Simulation summary

Within r2SCAN+rVV10, Y8Ge3CTe4 [R-3m] is found to have a N(E_F) with SOC of 0.09 per eV per atom. ordered Ta5Mo0.5W0.5 [C2/m] (+0.75% biaxial strain parallel to (001)) was studied in DFT (r2SCAN), where its min. optical phonon freq. at Γ (imag. as negative) equals 64.65 cm^-1. Within r2SCAN+rVV10, La4Bi2S9 [Pnma] is found to have a n(S 3p) per atom summed over filled states of 4.7 and a barycentre of the filled part of the S 3p band referenced to the valence band edge E_v of -2.11 eV. Within PET-MAD-S 1.6 (machine-learned potential), Ga6P3As2Sb [P-4m2] is found to have a second-order elastic constant C44 of 54.08 GPa, a VRH Poisson's ratio of 0.240, a Vickers hardness (empirical model) of 6.326 GPa, a longitudinal acoustic velocity (polycrystalline average) of 5.034 km s⁻¹, a polycrystalline transverse sound velocity of 2.944 km s⁻¹ and a θ_D^el of 344.7 K. Within DFT (r2SCAN), monoclinic HfF4 is found to have a volume per atom of 12.0 Å³/atom. As measured, it has a volume of 11.89 Å³/atom (diffraction). Within HSE06+SOC, electrons in TeSe2 [R-3m] is found to have a maximum PF/τ at 600 K of 17 ×10¹⁰ W/(m K² s) and a maximum PF/τ at 900 K of 30 ×10¹⁰ W/(m K² s). Within DFT (r2SCAN), Sr2Pd3Al4Ge [P-4m2] is found to have a n(Pd 4d) per atom summed over filled states of 9.4, a centre of gravity of the occupied Pd 4d states with respect to the Fermi energy of -3.58 eV, a n(Al 3p) per atom summed over filled states of 2.2, a centre of gravity of the occupied Al 3p states with respect to the Fermi energy of -2.84 eV, a n(Ge 4s) per atom summed over filled states of 1.4 and a centre of gravity of the occupied Ge 4s states with respect to the Fermi energy of -8.74 eV. Within DFT (r2SCAN), Ca2Pd6Sn [C2/m] is found to have an Im ε_inter at ħω = 3 eV of 8.9 and an Im ε_inter at ħω = 5 eV of 5.2. Ag on In's site in chalcopyrite AgInS2 [I-42d] was studied in r2SCAN with HSE06 band edges (remark: further charges may be stable), where its charge-state transition level (−1/−2) referenced to the VBM equals 1.18 eV and its charge-state transition level (−1/−2) under the CBM equals 0.28 eV. SrCaMnWO6 [F-43m] was studied in r2SCAN+SOC, where its m_orb(Mn) for M ∥ [110] equals 0.020 μB. PuSbOSe2 [P4/nmm] was studied in r2SCAN+rVV10, where its energy cost of exfoliation per unit area (ΔE_exf) equals 34.6 meV/Å^2, its E_exf equals 56 meV atom⁻¹, its monolayer density of states at the Fermi level equals 0.47 per eV per atom, its work function W of the 2D sheet equals 4.35 eV and its single-layer total magnetization equals 4.88 μB per formula unit. BiAuO3 [Pbcm] was studied in DFT (r2SCAN), where its calculated minimum vertical gap between the valence and conduction bands equals 1.24 eV. KLuTe2 [R-3m] was studied in r2SCAN+rVV10, where its calculated density equals 5.78 g/cm^3, its energy relative to competing phases equals -154 meV atom⁻¹ and its cohesion energy equals 4.20 eV atom⁻¹. Hydrogen in an interstitial position in SnB2O3F2 [P31m] (under the most favorable growth conditions for the defect) was studied in r2SCAN+rVV10 with HSE06 band edges (remark: further charges may be stable), where its formation energy at the VBM for charge state +1 equals -0.66 eV, its formation energy at the VBM for charge state 0 equals 3.33 eV and its formation energy at the VBM for charge state -1 equals 5.97 eV. Cu8ZnAl2 [P-1] was studied in DFT (r2SCAN) (remark: metallic, and in good metals electrons carry most of the heat), where its K/G equals 3.34, its longitudinal acoustic velocity equals 5.14 km s⁻¹, its shear sound velocity equals 2.38 km s⁻¹, its mean sound velocity v_m equals 2.68 km s⁻¹, its characteristic Debye temperature Θ equals 348 K and its glass limit of κ_lat equals 1.0 W/m·K. GaSe [Pnnm] was studied in r2SCANh, where its ε_∞ equals 7.10, its min. optical phonon freq. (Γ point) equals 54 cm^-1 and its top of the phonon spectrum at Γ with the LO–TO correction applied equals 303 cm^-1. When GaSe (phase not stated) is measured, the electronic permittivity is 7 (single crystal, optical dielectric constant). N on O's site next to interstitial H in HfSiO4 [I41/amd] was studied in DFT (r2SCAN) (remark: N_O–H_i(-2) is lower with its parts further apart), where its E_b ((N_O-H_i)⁻² from N_O⁻¹ + H_i⁻¹, energy cost of separating the pair) equals -0.47 eV. Ti2AgGa [P4/mmm] was studied in DFT (r2SCAN), where its mean Ti Bader volume equals 12.1 Å3, its mean Ag Bader volume equals 21.2 Å3 and its mean Ga Bader volume equals 19.7 Å3. Ru2PtNi [Cmmm] (+0.8% biaxial strain in the (100) plane) was studied in DFT (PBEsol), where its DOS near E_F (about ±0.2 eV) equals 1.500 states/eV per atom, its avg. Fermi velocity v_F equals 3.522 10⁵ m/s, its isotropically averaged Drude plasma energy equals 7.436 eV, its ρ_0λ averaged over transport directions equals 4.199 10⁻¹⁶ Ω m², its E_strained − E_unstrained equals 2.547 meV atom⁻¹ and its mean biaxial stress (tension positive) equals 3.709 GPa. BaSn3S4 [P2_1/m] was studied in r2SCAN+rVV10, where its calculated density equals 4.94 g/cm^3, its energy relative to competing phases equals 64 meV atom⁻¹ and its cohesion energy equals 4.06 eV atom⁻¹. Within hybrid DFT (HSE06), Pb2Sn2SeTe3 [C2/m] is found to have a calculated E_g (direct) of 0.565 eV. Within DFT (r2SCAN), Y2Pt2S7 [Fd-3m] is found to have a bulk modulus of 109 GPa. Within r2SCAN+SOC, free carriers (electrons) in K2TiHF7 [P2_1/m] (remark: The electrons are so heavy that they may hop rather than move in bands, which the calculation assumes) is found to have a thermopower S with 1e+18 carriers/cm³ at 300 K of -896 μV K⁻¹, a thermopower S with 1e+19 carriers/cm³ at 300 K of -698 μV K⁻¹, a thermopower S with 1e+20 carriers/cm³ at 300 K of -499 μV K⁻¹ and a thermopower S with 1e+21 carriers/cm³ at 300 K of -300 μV K⁻¹. ReBrCl3 [C2/m] was studied in r2SCAN+rVV10, where its m_h* (15° from a) equals 3.7 m₀, its effective hole mass along a direction tilted 15° from the normal to the a–b plane equals 5.8 m₀ and its b-axis hole effective mass equals 9.8 m₀.